Simulation summary

hybrid DFT (HSE06) run on calcium beryllium arsenide CaBe2As2 (space group P-3m1) finished: calculated minimum direct energy gap = 2.143 eV
GW (G0W0 from HSE06) run on NaCl-type barium sulfide, (111) biaxial strain, ε = +2.4% finished: calculated minimum direct energy gap = 4.020 eV; vs measured: unstrained BaS (NaCl structure, Fm-3m): smallest direct gap = 3.94 eV (2 K, at X)
r2SCAN-L run on α-CF4 (space group C2/c), at 1 GPa finished: calculated minimum direct energy gap = 9.965 eV
vdW-DF-cx run on mercury zinc sulfide Hg4ZnS5 (space group I-4m2), under uniaxial strain of +0.5% in the [100] direction (remark: doubtful: the gap is so narrow that the bands may be crossed or inverted) finished: calculated minimum direct energy gap = 0.056 eV
hybrid DFT (HSE06) run on InGaAl2P2Sb2 (space group P2), (001) biaxial strain, ε = +1.2% finished: calculated minimum direct energy gap = 0.879 eV, energy difference ΔE with respect to the unstrained lattice = 2.312 meV/atom, average in-plane stress (σxx + σyy)/2 (tensile > 0) = 1.181 GPa
hybrid DFT (HSE06) run on CsBiSSe (space group R3m), +1.6% biaxial (0001) strain at constant perpendicular cell length finished: calculated minimum direct energy gap = 2.176 eV, hole effective mass mh* harmonically averaged over directions = 0.936 mₑ, energy difference ΔE with respect to the unstrained lattice = 4.220 meV/atom, average in-plane stress (σxx + σyy)/2 (tensile > 0) = 1.265 GPa
HLE17 run on indium aluminum arsenide InAlAs2 (space group P3m1) finished: calculated minimum direct energy gap = 0.633 eV
hybrid DFT (HSE06) run on inverse spinel magnesium orthotitanate (space group Imma) finished: calculated minimum direct energy gap = 4.389 eV
hybrid DFT (HSE06) run on gallium aluminum nitride GaAl4N5 (space group Imm2), +1% strain along [100], no Poisson relaxation finished: calculated minimum direct energy gap = 4.458 eV
DD-PBE0 run on lithium calcium chloride LiCaCl3 (space group Cmc2_1), sheared by +1.12% between the [001] and [010] axes finished: calculated minimum direct energy gap = 8.269 eV
hybrid DFT (HSE06) run on Cd6SeS3Te2 (space group C2), +1.2% shear strain between [100] and [010] finished: calculated minimum direct energy gap = 1.391 eV, energy difference ΔE with respect to the unstrained lattice = 0.296 meV/atom, τ = 0.273 GPa
rev-vdW-DF2 run on sodium lutetium oxide NaLuO2 (space group P6_3/mmc) finished: calculated minimum direct energy gap = 3.392 eV
PBEsol0 run on SiS2 (silicon disulfide) (space group P6_322) finished: calculated minimum direct energy gap = 3.651 eV
r2SCAN+D4 run on BaAl2S4 (barium thioaluminate) (space group I422), (100) face, 7.7 Å thick film finished: calculated minimum direct energy gap = 3.936 eV; vs measured: bulk BaAl2S4 (cubic, Pa-3): band gap = 4.1 eV
hybrid DFT (HSE06) run on gallium aluminum arsenide GaAlAs2 (space group Pmm2), in the GaAlP2 lattice finished: calculated minimum direct energy gap = 1.822 eV
hybrid DFT (HSE06) run on PbSbAsO6 (space group P312) finished: calculated minimum direct energy gap = 3.843 eV, hole effective mass mh* harmonically averaged over directions = 0.601 mₑ
PBE0@PBE run on NaSbF6 (sodium hexafluoroantimonate) (space group R-3), in the NaBiF6 lattice finished: calculated minimum direct energy gap = 8.517 eV
Hartree-Fock run on zinc-blende boron nitride, +2.4% strain along [001], no Poisson relaxation finished: calculated minimum direct energy gap = 19.09 eV; vs measured: BN (hexagonal (layered), P63/mmc): smallest direct gap = 6.42 eV (film, 300 K, photocurrent excitation spectroscopy)
hybrid DFT (HSE06) run on SrGeN2(001) surface (space group P2_1/c), 10.5 Å thick film finished: calculated minimum direct energy gap = 2.502 eV
DFT (r2SCAN) run on antiferroelectric sodium cyanide finished: calculated minimum direct energy gap = 5.900 eV
DSH run on HInO2 (space group R3m) finished: calculated minimum direct energy gap = 5.325 eV; vs measured: HInO2 (Pmn21): optical gap = 3.7 eV (at an unstated temperature, by diffuse reflectance, on a powder)
hybrid DFT (HSE06) run on lanthanum hafnium zirconium oxide La2HfZrO7 (space group Cm) finished: calculated minimum direct energy gap = 5.790 eV
OFR2 run on ZnSnAsP (space group I212121), +3.6% uniaxial strain along [100] finished: calculated minimum direct energy gap = 0.341 eV
hybrid DFT (HSE06) run on silver zinc niobium oxide AgZnNbO4 (space group I-4), in the AgZnVO4 lattice finished: calculated minimum direct energy gap = 4.370 eV